Computed values

Crystal, Space group, System, Functional, Remark, Result, observed
AgCuB₂Se₄, "P222₁, #17", temperature: 300, "Boltzmann equation in PET-MAD, on a structure that the potential relaxed and DFT didn't", -, "relative weight of the Wigner coherence term in κ_lat at 300 K (BTE with an ML interatomic potential) 17.41 %; four-phonon scattering fraction for heat-carrying phonons at 300 K (BTE, MLIP) 14.6 %; phonon MFP at 50% of cumulative κ_L at 300 K from the Boltzmann transport equation with an MLIP 13.5 nm; a-axis lattice thermal conductivity at 300 K (BTE, machine-learned potential) 1.56 W/(m·K); BTE-calculated LTC along the b axis at 300 K using a machine-learning force field (MLFF) 1.47 W/(m·K); lattice contribution to the c-axis thermal conductivity at 300 K from Boltzmann transport theory with a machine learning potential (MLP) 1.61 W/(m·K)", -
intermetallic Cu₂MnIn, "Fm3̄m, #225", -, rev-vdW-DF2, -, heat of formation 0.09 eV/atom, -
BSe, -, "2D slab, bilayer, one layer rotated by 180°, Se directly above B", N12-SX, -, calculated energy gap 3.28 eV, -
hexagonal zirconium diboride (101̄1)/X₁-La₂SiO₅ (010) interface, -, -, r2SCAN+rVV10, this method failed a lab check: work of separation, work of interfacial separation 1.12 J m-2, -
CaAg2InF8, P2/m, -, r2SCAN, -, theoretical density 5.43 g/cm3, -
RbKNaBi, P63mc, -, vdW-DF2, -, calculated energy gap 0.00 eV, -
NaPt₂Se₃ (sodium platinum selenide), "P6₃mc, #186", -, Boltzmann equation in r2SCAN, -, "r2SCAN BTE coherent share of κ_lat at 300 K 5.18 %; anisotropy factor κ_lat(max)/κ_lat(min) at T = 300 K from the BTE with the r2SCAN meta-GGA 8.42; r2SCAN BTE phonon thermal conductivity κ_ph in the direction of poorest heat conduction at 300 K 0.45 W/(m·K); mean relative phonon linewidth at 300 K (r2SCAN) 2.2 %; κ_l,avg at T = 300 K (r²SCAN) 2.68 W/(m·K)", -
Ba₂LaNbO₆ (barium lanthanum niobium oxide), "C2/m, #12", uniaxial strain ε = +1% along [100], PET-MAD-S 1.6 (machine-learned potential), -, cell volume per atom 16.2 Å^3/atom, "unstrained Ba2LaNbO6 (C2/m): volume 15.61 Å³/atom (300 K, diffraction)"
V₂SiO₄, "Fd3̄m, #227", -, GW (G0W0@r2SCAN), -, calculated lowest direct bandgap 2.38 eV; calculated band gap including spin-orbit coupling 2.38 eV; Z(VBM) 0.69; quasiparticle weight at the conduction band minimum 0.73, -
In₅I₅Cl, "C2/m, #12", -, r2SCAN+rVV10, -, heat of formation -0.54 eV/atom, -
Tb₂Si₂O₇ (010), "P1̄, #2", "outermost layer O (out of 3 O), subsurface O, 2 O (out of 3 O) and Si", r2SCAN, 4f levels left out, occupied surface-state energy relative to the VBM 0.37 eV; offset of the empty surface band minimum below the bulk CBM 0.42 eV; isotropic part of the surface stress tensor (positive for tension) 1.7 N/m, -
Ag₂CdGeS₄ (001), "I4̄2m, #121", "outermost layer a half layer of Ag, subsurface 2 S", r2SCAN, -, out-of-plane displacement of outer silver atoms (positive away from the slab centre) -1.14 Å, -
ordered In₀.₇₅Ga₀.₂₅P, "P4̄3m, #215", -, r2SCAN, -, temperature coefficient of the band gap at 300 K -0.34 meV/K; energy gap shift due to zero-point motion -75 meV; band gap renormalization at 300 K -141 meV; ΔE_g (0 K → 300 K) -66 meV; average electronic contribution to the dielectric constant 9.70, -
In3GaO6, Ia-3, F on O's site, r2SCAN with HSE06 band edges, further charges may be stable, E(+/0) - E_VBM 2.72 eV; E_CBM - E(+/0) 0.02 eV, -
GeV2O4F2, Pnma, -, r2SCAN+U, -, elastic stiffness C44 78.2 GPa; elastic stiffness C55 74.4 GPa; elastic stiffness C66 70.5 GPa, -
KCeP₄O₁₂, "P2₁, #4", -, r2SCAN+U, -, mean Bader basin volume V_Bader of K 20.1 Å³; mean Bader basin volume V_Bader of Ce 17.3 Å³; mean Bader basin volume V_Bader of P 2.9 Å³; mean Bader basin volume V_Bader of O 16.7 Å³, -
K₂CaZnAs₂ (potassium calcium zinc arsenide), "Ibam, #72", -, r2SCAN+rVV10, -, hull distance 37 meV per atom; cohesive energy per atom 2.76 eV/atom; theoretical density 3.30 g/cm3, -
K₂BaRuO₄ (potassium barium ruthenium oxide), "I4̄m2, #119", -, r2SCAN, -, N_v at 300 K 6e+20 cm⁻³; energy offset ΔE to the next same-spin valence band 0.00 eV; separation of the valence-band edges of the two spin channels 0.67 eV, -
ZrPd2Be3, P6/mmm, (21-31) surface, r2SCAN+rVV10, -, electron work function 4.28 eV, -
YCo₂Si₄ (yttrium cobalt silicide), "Pnma, #62", -, r2SCAN, -, zz component of the Y electric-field-gradient tensor in its principal axis system 4.39 ×10²¹ V/m²; EFG asymmetry parameter η at the Y site 0.03, -
Ni₉GaSb₂ (nickel gallium antimonide), "P4/mmm, #123", -, r2SCAN, -, plasma energy ħω_p 2.43 eV; rms band velocity at the Fermi level 2.77 ×10⁵ m/s; resistivity–mean free path product (ρλ) 24.6 ×10⁻¹⁶ Ω m²; minimum plasma frequency 1.94 eV; largest principal plasma frequency 2.64 eV; resistivity–mean free path product along the best axis 20.9 ×10⁻¹⁶ Ω m², -
Ga₃Al₂P₄Sb, "Imm2, #44", under biaxial strain of +3% in the (001) plane, evGW0@PBEsol, -, calculated energy gap 1.39 eV, -
Nb2RuCo3, R-3m, -1.5% biaxial strain in the (0001) plane, r2SCAN, -, out-of-plane strain normal to (0001) 1.424 %, -
HfNiP (hafnium nickel phosphide), "P6̄m2, #187", -, rSCAN, -, cell volume per atom 14.3 Å^3/atom, -
BaMnBr4, I41/amd, -, r2SCAN+U+rVV10, -, energy offset ΔE to the next same-spin valence band 0.00 eV, -
Hf(S₀.₂₄₀₅Se₀.₇₅₉₅)₂, "P3̄m1, #164", randomly substituted solid solution, r2SCAN+rVV10, -, heat of formation -1.61 eV/atom, -
SrCu₂F₈ (strontium copper fluoride), "I422, #97", conduction electrons, HSE06+SOC, "The electrons are so heavy that they may hop rather than move in bands, which the calculation assumes", highest power factor normalised by the relaxation time at 300 K 9.7 ×10¹⁰ W/(m K² s); highest power factor normalised by the relaxation time at 600 K 9.5 ×10¹⁰ W/(m K² s); highest power factor normalised by the relaxation time at 900 K 7.7 ×10¹⁰ W/(m K² s), -
amorphous Si79Mg21 oxynitride with 58% N, -, -, r2SCAN+rVV10, a learned potential made the glass, density (d) 2.876 g/cm3; E 176.774 GPa; mean coordination of the cations 4.155; average bond length 1.802 Å; E_form -1.827 eV/atom, -
intermetallic La₄RuZn₃, "I4/mmm, #139", -, r2SCAN, -, shortest La–Ru bond length 3.15 Å; shortest La–Zn bond length 3.15 Å, -
MgCuSi₂As₄, "I4̄, #82", -, r2SCAN, -, elastic stiffness C11 93.9 GPa; elastic stiffness C12 66.4 GPa; elastic stiffness C13 61.3 GPa; elastic stiffness C33 81.7 GPa; elastic stiffness C44 26.9 GPa; elastic stiffness C66 41.0 GPa, -
Zr3Cr2Cu, Cmmm, -, r2SCAN, -, heat of formation 0.08 eV/atom, -
3R-MoTe₂, -, -, r2SCAN+rVV10, -, cell volume per atom 25.8 Å^3/atom, MoTe2 (P63/mmc): volume 24.96 Å³/atom (diffraction)